Calculated properties

| Compound | Symmetry | System | Method | Result | experimental value |
|---|---|---|---|---|---|
| Gd2Zn2SbAsO2 | P4mm | - | r²SCAN | Curie–Weiss temperature -28 K | - |
| TbFeC2 | Amm2 | - | r²SCAN | net magnetic moment excluding 4f moments 0.00 μB per formula unit | - |
| VMoTc2 | Fm-3m | - | r²SCAN | G-modulus 128 GPa; E 332 GPa | - |
| SrFeAlGe2 | P3m1 | - | r²SCAN | G-modulus 36 GPa; E 90 GPa | - |
| Ba6AsP2S | P21/c | - | r2SCAN+rVV10 | 5p orbital population per Ba atom (occupied states) 6.0; occupied Ba 5p band centre relative to E_F -14.23 eV; 4s orbital population per As atom (occupied states) 1.8; occupied As 4s band centre relative to E_F -9.75 eV; 4p orbital population per As atom (occupied states) 5.0; occupied As 4p band centre relative to E_F -1.86 eV | - |
| monolayer GaS in contact with Pt3Sn (111) | - | - | r2SCAN+rVV10 | unrelaxed work of adhesion 0.390 J/m2; interlayer spacing at the contact 3.32 angstrom; WF of the contact 5.10 eV; VL shift on addition of the two-dimensional layer -0.322 eV | - |
| TaCoRhCu | Pmmm | - | r²SCAN | shortest Rh–Cu bond length 2.58 angstrom; shortest Ta–Co bond length 2.58 angstrom | - |
| Ba3Au | Pnma | - | r²SCAN | total spin mag. moment incl. SO coupling 0.33 μB per formula unit | - |
| Sr2SnO4 | Cmce | Cd substituting for Sn, 1 in 4 | MS1 | theoretical maximum bandgap in the neighbourhood of the Fermi energy 2.455 eV; theoretical energy of the lowest unoccupied state relative to the highest occupied state 0.263 eV | undoped Sr2SnO4 (Cmce): optical gap 4.6 eV (roughly, at an unstated temperature, by optical absorption) |
| Zn3MnS4 | P-43m | - | r²SCAN | size of the Mn NMR quadrupolar coupling C_Q 0.210 MHz; highest Mn NQR frequency 0.063 MHz; EFG tensor eigenvalue V_zz for S -3.23 ×10²¹ V/m²; asymmetry parameter of the electric field gradient at S 0.01; size of the S NMR quadrupolar coupling C_Q 5.43 MHz; highest S NQR frequency 2.71 MHz | - |
| BaPaTaO6 | P-31c | - | r2SCAN shifted to the HSE06 gap | long-wavelength refractive index 1.90; high-frequency dielectric constant 3.60; real refractive index (589 nm) 1.93; double refraction at long wavelengths 0.132; birefringence Δn at 589 nm 0.143; ν_d 39 | - |
| Li5MnI8 | Cmmm | - | r2SCAN+U+rVV10 | unscreened plasma frequency 0.40 eV; root-mean-square Fermi velocity 0.88 ×10⁵ m/s; ρ_0λ product 303 ×10⁻¹⁶ Ω m²; ω_p,min 0.37 eV; ω_p,max 0.43 eV; product of resistivity and electron mean free path along the most favourable axis 283 ×10⁻¹⁶ Ω m² | - |
| CoNiSb | P4/nmm | - | r²SCAN | average net Bader charge per Co atom 0.21 e; average net Bader charge per Ni atom -0.18 e; average net Bader charge per Sb atom -0.02 e | - |
| HfTiNbSn | P4mm | +0.8% (001) biaxial strain | PBEsol+SOC | density of states within about 0.2 eV of the Fermi energy 0.723 states/eV per atom; mean carrier speed at the Fermi energy 3.518 10⁵ m/s; strain energy 1.474 meV atom⁻¹; average in-plane stress (σ_xx + σ_yy)/2 (tensile > 0) 1.560 GPa | - |
| Cu2GeSeS2 | Imm2 | - | r²SCAN | heat of formation -0.38 eV atom⁻¹ | - |
| SrCa3Pt6Zn2 | R3m | - | PBEsol | density of states within about 0.4 eV of the Fermi energy 0.361 states/eV per atom; Hill shear modulus 53.13 GPa; isotropic Young's modulus in the Voigt–Reuss–Hill (VRH) scheme 139.3 GPa; Γ-point frequency of the computational cell's topmost phonon branch 244.2 1/cm; energy relative to the composition-weighted average of Ca2Pt3Zn and Sr2Pt3Zn in their R-3m forms 3.814 meV atom⁻¹; Poisson's ratio (Hill) 0.311 | - |